Al2SiO5 (space group Pnnm) by HSE06 -> volume 11 A^3/atom [expt.: volume 10.69 Å³/atom (diffraction)]
Bi4As3S (space group Pm) by r2SCAN+rVV10 -> S-site Vzz -2.93 ×10²¹ V/m², asymmetry parameter η of the S EFG tensor 0.17, unsigned quadrupole coupling constant (QCC) of S 4.92 MHz, highest-frequency S NQR line 2.47 MHz
C30H38S12 (space group P-1) by r2SCAN+rVV10 shifted to the HSE06 gap -> calculated blueshift of the absorption onset from the bandgap 0.17 eV, E_onset (direct absorption, α = 10/μm) 2.97 eV, coefficient of direct absorption for 589 nm light 0.00 per μm, ideal PCE at 0.5 μm absorber thickness (direct transitions only) 11.6 %
(010)-oriented Fe3Al2Si3 surface (space group P-1), spin polarisation off by r2SCAN -> work function 4.8 eV
Mg3Sc2Ru (space group P4/mmm) by TM -> volume 21 A^3/atom
Fe5Pt (space group P4/mmm) by r2SCAN -> volume-normalised absorption cross-section of a small spherical particle in water over 400–700 nm 15 μm²/μm³, volume-normalised absorption cross-section of a small spherical particle in water over 700–1350 nm 5.1 μm²/μm³
CoV2O6 (space group P21/c) by HSE06 -> maximum magnitude of the atomic-sphere moment μ(Co) 2.58 μB [expt.: CoV2O6 (C2/m): ordered moment 4.77 μB (for Co, including a large orbital part, at 4 K, by neutron diffraction, on a powder)]
La2Rh3Ir (space group R-3m) by r2SCAN -> volume-normalised absorption cross-section of a small spherical particle in water over 400–700 nm 13 μm²/μm³, volume-normalised absorption cross-section of a small spherical particle in water over 700–1350 nm 2.9 μm²/μm³
TlSnI3 (space group R-3) by r2SCAN -> lowest optical phonon frequency at Γ (imaginary shown as negative) 19.66 cm^-1
Sn3Sb2Te6 (space group R-3m) by r2SCAN+rVV10 -> E_form -0.2 eV/atom
K2PuSbTe4 (space group P2/m) by r2SCAN+rVV10 -> Pu local moment 4.97 μB
LaRu2As2 (space group I4/mmm), Cu as a dilute alloying solute by r2SCAN (remark: it replaces Ru; with a chemical potential of 0.0 eV for the replaced atom) -> solution energy relative to the elemental solute 1.06 eV
LiErS2 (space group R-3m) by HSE06 (remark: 4f levels left out) -> calculated lowest direct bandgap 4.08 eV
K2AuNbSe4 (space group Fddd) by r2SCAN+rVV10 -> Se 4p-band center vs. VBM (occupied states) -2.26 eV
Ca6IrPt (space group P-31c) by r2SCAN (remark: metallic, and in good metals electrons carry most of the heat) -> bulk/shear modulus ratio 1.84, vl 3.47 km s⁻¹, transverse sound velocity 1.95 km s⁻¹, mean sound speed 2.17 km s⁻¹, T_Debye 199 K, κ_min 0.39 W m-1 K-1
Ag8Zn (space group I4/mmm) by r2SCAN -> Bader partial charge averaged over Ag sites -0.04 e, Bader partial charge averaged over Zn sites 0.33 e